Calculated properties

| Compound | Symmetry | System | Theory | Result | expt. |
|---|---|---|---|---|---|
| SSeSi | P2₁/c | negative charge carriers (e⁻) | r2SCAN + spin-orbit coupling | Seebeck coefficient at 900 K and a carrier concentration of 1e+18 cm⁻³ -750 uV/K; Seebeck coefficient at 900 K and a carrier concentration of 1e+19 cm⁻³ -552 uV/K; Seebeck coefficient at 900 K and a carrier concentration of 1e+20 cm⁻³ -354 uV/K; Seebeck coefficient at 900 K and a carrier concentration of 1e+21 cm⁻³ -160 uV/K | - |
| IrMgRh₂ | Imm2 | - | r2SCAN | free-carrier plasma frequency 5.61 eV; square root of the mean-square Fermi velocity 5.55 ×10⁵ m/s; ρλ 9.14 ×10⁻¹⁶ Ω m²; minimum plasma frequency 3.72 eV; highest plasma frequency ωp in any direction 7.31 eV; best-axis ρλ 5.75 ×10⁻¹⁶ Ω m² | - |
| Ge₃Ho₃Ir₂ | Cmcm | - | r2SCAN | interband imaginary permittivity ε″ at 0.5 eV 39; interband imaginary permittivity ε″ at 0.75 eV 39; interband imaginary permittivity ε″ at 1 eV 23; interband imaginary permittivity ε″ at 1.25 eV 21; interband imaginary permittivity ε″ at 1.5 eV 19; interband imaginary permittivity ε″ at 2 eV 14 | - |
| FMnO₃Sr₂ | P4/nmm | - | r2SCAN+U | formation energy relative to the convex hull 27 meV/atom; calculated density 5.11 g/cc | - |
| LaPtGa3 | I-4m2 | - | r2SCAN | formation energy -0.83 eV per atom | - |
| BaF₅Mo | P2₁2₁2₁ | - | r2SCAN+U | atomic volume 14.8 Å^3/atom | - |
| C₂FeKO₆ | R3̄ | - | r2SCAN+U | atomic volume 12.2 Å^3/atom | - |
| α-Ga₄GeO₈ | C2/m | - | r2SCAN | Fröhlich coupling constant αh 5.6; Fröhlich α for electrons 1.3 | - |
| O₂Ti-B | - | -1% [100] uniaxial strain | r2SCAN | hole effective mass (harmonic mean over directions) 3.715 m_e; strain energy 0.876 meV/atom; axial stress under uniaxial loading (tensile positive) -2.174 GPa | unstrained O2Ti (anatase, I41/amd): hole mass = 0.8 m_e |
| MoNNb | P4/nmm | (001) biaxial strain, ε = +2% | r2SCAN | calculated Eg 0.00 eV | - |
| FePt3 | Pmmn | - | r2SCAN | logarithmic volume derivative of the magnetic moment 0.36; bulk modulus 242 GPa | - |
| P63mc ZnO(11-20) on Pbam Bi2Al4O9(100), fit 2 | - | - | r2SCAN+rVV10 | work of separation 0.828 J/m²; shortest interfacial contact distance 1.88 angstrom; interface dipole 1.99 eV | - |
| baddeleyite-type NbON | P21/c | (11-1) surface, ending in O over N | r2SCAN | outward shift δz of outer O atoms with respect to mid-slab -0.09 angstrom | - |
| α-MgO₄S | - | - | r2SCAN | shear modulus G 55.6 GPa; modulus of elasticity 134 GPa; Poisson's ratio 0.21; calculated density 3.02 g/cc; bulk modulus 71.2 GPa; universal anisotropy factor AU 0.41 | density = 2.96 g/cm³ (orthorhombic), bulk modulus = 64.11 GPa (neutron powder diffraction to 6.4 GPa at room temperature) |
| ZrRhCu | Cmcm | - | r2SCAN | bulk resistivity times mean free path along the axis where the product is largest 15.5 ×10⁻¹⁶ Ω m² | - |
| Ag₂CaZn₃ | P6/mmm | - | r2SCAN | electronic density of states at the Fermi level N(EF) 0.39 per eV per atom | - |